Computed values

crystal	symmetry	case	functional	remark	result	experimental value
TaW	#227	-	r²SCAN	-	shear modulus 75 GPa; Young's modulus 206 GPa	-
Mg2CdCl6	C2/m	-	r2SCAN+rVV10	-	electron mass within layers 0.52 m_e; electron density of states mass 0.54 m_e; effective density of conduction states at 300 K 1e+19 per cm³; distance to the next conduction band 1.91 eV; hole mass 2.4 m_e; hole mass within layers 3.2 m_e	-
R-3m B(10-11) covered by P-3m1 SrMg2Bi2(10-11)	-	-	r2SCAN+rVV10 with HSE06 band edges	-	conduction offset (film less substrate) -1.48 eV	-
Ag3AuTe2	#155	-	PET-OMat-S (machine-learned potential)	-	lowest optical phonon at the zone centre (negative if imaginary) 24.27 cm⁻¹	-
L12 PdCu3	-	P = 3 GPa	PET-OMAD-S (machine-learned potential)	-	volume 12.0 Å³ per atom	PdCu3 (Pm-3m) at ambient pressure: volume 12.56 Å³/atom (diffraction)
Ti3GaCN	#164	-	r²SCAN	-	electrons per atom (filled shells, Ti 3d) 2.7; band centre from the Fermi level (filled shells, Ti 3d) -2.88 eV; electrons per atom (filled shells, Ga 4s) 1.2; band centre from the Fermi level (filled shells, Ga 4s) -6.12 eV; electrons per atom (filled shells, Ga 4p) 2.3; band centre from the Fermi level (filled shells, Ga 4p) -2.73 eV	-
Li2BeI4	#121	-	r2SCAN+rVV10	-	calculated band gap 4.75 eV	-
KAsSe2	Cc	-	rev-vdW-DF2	-	calculated band gap 1.38 eV	-
ordered Mg0.5Hg0.5Te	#160	-	r2SCAN+rVV10	-	rms displacement at 298 K (Mg, c) 0.153 Å; rms displacement at 298 K (Mg, perpendicular to c) 0.154 Å; rms displacement at 298 K (Hg, c) 0.196 Å; rms displacement at 298 K (Hg, perpendicular to c) 0.201 Å; rms displacement at 298 K (Te, c) 0.145 Å; rms displacement at 298 K (Te, perpendicular to c) 0.150 Å	-
YCl3	#163	-	r2SCAN+rVV10	-	energy above hull 29 meV/atom; cohesive energy 4.75 eV/atom; density 2.71 g/cm³	YCl3 (C2/m): cohesive energy 4.64 eV per atom (heats of formation), density 2.67 g/cm³
LaY2Co2B2N3	#139	-	r²SCAN	metallic, and in good metals electrons carry most of the heat	bulk over shear modulus 1.89; longitudinal sound speed 6.83 km/s; transverse sound speed 3.80 km/s; mean sound speed 4.23 km/s; Debye temperature 540 K; minimum lattice thermal conductivity 1.5 W/(m K)	-
ScPt7Ge2	#139	-	r²SCAN	-	bulk modulus 206 GPa	-